1. O₃PbS (space group P2₁/m, monoclinic): r²SCAN V/N 15 Å³ per atom [experiment: volume = 14.77 Å³/atom (diffraction)]
2. Sr2LaSbO6 (space group R-3): r²SCAN V/N 15 Å³ per atom
3. CrVO3 (space group P1): HSE calculated lowest direct bandgap 2.67 eV
4. Rb2AgF5 (space group P4/mmm): PBEsol+D3(BJ) (remark: doubtful: it includes the strain energy of another functional's geometry) E_f -2.0 eV per atom
5. Mn5CrO12 (space group C2/m), at 300 K: r²SCAN+U+rVV10 ω at 50% κph accumulation (100 nm grains) 173 cm⁻¹, ω at 90% κph accumulation (100 nm grains) 344 cm⁻¹
6. KCuAlF6 (space group Pnma), (101) surface, ending in F over Cu and K: r²SCAN specific surface energy 0.5 J/m2
7. ZrNi2Rh (space group P4/mmm), (001) surface: r²SCAN specific surface energy 2.4 J/m2
8. HK₂S₄SbZn (space group P-1, triclinic), conduction electrons: r²SCAN + spin-orbit coupling maximum S²σ/τ at room temperature 9.4 ×10¹⁰ W/(m K² s), maximum S²σ/τ at 600 K 14 ×10¹⁰ W/(m K² s), maximum S²σ/τ at 900 K 16 ×10¹⁰ W/(m K² s)
9. BiO₁₉Ta₇ (space group P-6c2, hexagonal), vacant O site (Va_O), Wyckoff position 4h (1/3, 2/3, 0.17): HSE (remark: further charges may be stable) charge-state transition level (+/2+) referenced to the VBM 3.25 eV, charge-state transition level (+/2+) under the CBM 1.17 eV, charge-state transition level (0/+) referenced to the VBM 3.34 eV, charge-state transition level (0/+) under the CBM 1.08 eV
10. SiPN3 (space group P21): G₀W₀@r²SCAN calculated direct–fundamental quasiparticle gap difference (G₀W₀, electron–hole interaction neglected) 0.11 eV
11. Ir₂Sc₇Se₂ (space group Imm2, orthorhombic): r²SCAN g(EF) 0.51 per eV per atom
12. In2PAs (space group P-3m1): r²SCAN E_f -0.1 eV per atom